r2SCAN meta-GGA predicts that LiRaBS3 (space group P21/c) has an average Bader charge of Li of 0.89 e, an average Bader charge of Ra of 1.58 e, an average Bader charge of B of 1.75 e and an average Bader charge of S of -1.41 e.

PET-OMAD-S (machine-learned potential) gives LiCuGa2Se4 (space group I-42m) (+1% strain applied along the [100] axis) a lowest Γ-point phonon frequency excluding acoustic modes (imaginary reported as negative) of 70.10 cm⁻¹.

r2SCAN+rVV10 predicts that Pm-3m Ti3AlC(100) on Pmna PdP2O6(010) has a shortest film–substrate distance of 1.98 Å.

r2SCAN meta-GGA predicts that Mn3FeRh2As3 (space group Amm2) has a magnetization of 0.81 T and a spin polarization at the Fermi level of -12 %.

r2SCAN meta-GGA gives Mn4CuAlC2 (space group P-6m2) a per-atom electron population of the occupied C(2p) states of 3.4 and a band center ε_2p − EF of occupied C states of -5.24 eV.

r2SCAN meta-GGA predicts that LaPd4Ga (space group Cmmm) has an elastic stiffness C44 of 26.0 GPa, an elastic stiffness C55 of 63.5 GPa and an elastic stiffness C66 of 35.3 GPa.

HSE06 hybrid DFT gives VMoO5 (space group Cm) a highest V on-site moment magnitude within atom-centered spheres of 0.67 Bohr magnetons. When VMoO5 (P4/n) is measured, the ordered moment is 0.41 μB (for V, 2 K, neutron powder diffraction).

MACE-MPA-0 (machine-learned potential) predicts that ScHfIr2 (space group Cmmm) (remark: doubtful: it relaxed to a cell whose proportions differ from the given one's by over 8%) has a bulk modulus of 172 GPa.

PET-OMat-S (machine-learned potential) gives Ta3Co7RuAl (space group P3m1) an isotropic shear modulus μ (Hill approximation) of 82.13 GPa, a Hill-averaged Young's modulus of 219.0 GPa, an elastic constant C11 of 380.7 GPa, an elastic constant C12 of 158.3 GPa, an elastic constant C13 of 140.1 GPa and an elastic constant C33 of 337.7 GPa.

r2SCAN meta-GGA gives Y3Ga5 (space group Pnma) a plasma energy ħω_p of 2.29 eV, a root-mean-square Fermi velocity of 3.04 ×10⁵ m/s, a ρ·λ of 31.4 ×10⁻¹⁶ Ω m², a minimum plasma energy ħω_p of 2.07 eV, a largest principal plasma frequency of 2.49 eV and a product of bulk resistivity and mean free path (ρ0λ) along the optimal axis of 26.6 ×10⁻¹⁶ Ω m².

HSE06 hybrid DFT gives Hf2TiZr6Ag3 (space group Cmmm) (under biaxial strain of -1.5% in the (001) plane) a cell volume per atom of 20.8 Å^3/atom.

DFT (PBEsol) predicts that WSe3 (space group Pm-3m) (under biaxial strain of +2.4% in the (001) plane) (remark: doubtful) has a ΔE vs. the undeformed cell of 16.39 meV atom⁻¹.

r2SCAN meta-GGA gives La3RuTl (space group P63/m) a reflectivity for light of wavelength 450 nm of 48 %, a reflectivity for light of wavelength 550 nm of 48 %, a reflectivity for light of wavelength 633 nm of 57 % and a reflectivity for light of wavelength 650 nm of 58 %.

DFT (PBEsol) predicts that NbZnCd2 (space group P4/mmm) has an E_form of 0.06 eV per atom.

HSE06 hybrid DFT predicts that the point defect H_i in CdZnS2 (space group Pna21) has a (+/-) thermodynamic transition level above the valence band edge of 2.20 eV and a (+/-) thermodynamic transition level below the conduction band edge of 0.49 eV.

r2SCAN+rVV10 predicts that the (01-12) Ca2CdS3 surface (space group P-3m1) has a VBM depth below vacuum of 5.19 eV.

BEEF-vdW predicts that Pt5Au (space group P4/mmm) has a cell volume per atom of 16.4 Å^3/atom.

r2SCAN meta-GGA predicts that Hf8ON7 (space group Fm-3m) has an E_form of -1.94 eV per atom.

DFT (PBEsol) gives Ti2FePt (space group P4/mmm) an E_form of -0.65 eV per atom.

HSE06 hybrid DFT predicts that a random alloy of SrCaCuO3 (space group Immm) has a calculated band gap of 3.17 eV.

r2SCAN+rVV10 gives As2S3 (space group Pnma) a ∂Eg/∂p of -11.8 meV/GPa, a calculated hydrostatic deformation potential of the gap (dE_g/dlnV) of 0.26 eV, a calculated hydrostatic deformation potential of the lowest direct gap (dE/d ln V) of 0.38 eV and an incompressibility K of 22.4 GPa. Experiment gives As2S3 (amorphous) a bulk modulus of 13 GPa. Experiment gives As2S3 (phase not stated) a pressure slope of the gap of -140 meV/GPa (300 to 400 K).

r2SCAN+rVV10 shifted to the HSE06 gap predicts that C14H8Br2N2O2Re (space group P-1) has a RI (long-wavelength limit) of 2.06, an optical dielectric constant of 4.22, a refractive index at 589 nm of 2.18, a long-wavelength refractive-index anisotropy of 0.377, a 589 nm birefringence of 0.570 and a photon energy hν at the 1 per micron onset of direct absorption of 1.42 eV.

r2SCAN meta-GGA predicts that the (10-11) surface of CaCu5-type YCu5 (space group P6/mmm) (ending in YCu2 over Cu) has an electron work function of 3.34 eV.

r2SCAN meta-GGA gives the (101) K2NiF4-type Sr2FeO4 surface (O termination above Sr) an electron work function of 4.44 eV.

r2SCAN+U gives CeGdAl2O6 (space group Imm2) a zz component of the Gd electric-field-gradient tensor in its principal axis system of -9.24 ×10²¹ V/m², a ηQ(Gd) of 0.50, an absolute value of eQV_zz/h at the gadolinium nucleus of 284 MHz, a highest nuclear quadrupole resonance frequency of gadolinium of 148 MHz, a zz component of the Al electric-field-gradient tensor in its principal axis system of -0.157 ×10²¹ V/m² and a ηQ(Al) of 0.19.

r2SCAN with spin–orbit coupling gives Rb2LiCrBr6 (space group P-3m1) a μ_orb of Cr (spins ∥ [110]) of 0.014 Bohr magnetons.

TASK predicts that Al2SiS (space group I-42d) (-2% strain applied along the [100] axis) has a calculated band gap of 1.77 eV.

r2SCAN with HSE06 band edges predicts that La on Sr's site in Sr3WO6 (space group P21/c) (site 2a at 0 0 0) (remark: further charges may be stable) has an E_ZPL (hole capture, initial charge 0) of 3.50 eV, an Eem (radiative h⁺ capture, initial charge 0) of 2.71 eV and a full width at half maximum of the emission band at 300 K for hole capture at charge 0 of 0.64 eV.

r2SCAN+U predicts that the (10-11) MgZnMnF6 surface (space group P-31c) (F termination above Zn and F, from the bulk band edges) has a VBM depth below vacuum of 6.88 eV.

r2SCAN meta-GGA predicts that Sr4AuIn (space group Pnma) has a magnetic moment of 0.10 μ_B/atom.

r2SCAN+rVV10 gives Au3SnBi2 (space group Cmcm) a per-atom electron population of the occupied Au(5d) states of 9.6, a band center ε_5d − EF of occupied Au states of -5.04 eV, a per-atom electron population of the occupied Sn(5s) states of 1.7, a band center ε_5s − EF of occupied Sn states of -7.26 eV, a per-atom electron population of the occupied Sn(5p) states of 2.6 and a band center ε_5p − EF of occupied Sn states of -3.55 eV.

r2SCAN+rVV10 with HSE06 band edges gives the point defect La_Ba in Ba3In2P4 (space group C2/c) (lattice site 4e (0, 0.1, 0.25), growth environment where the defect forms most readily) a defect formation energy at mid-gap of 0.44 eV.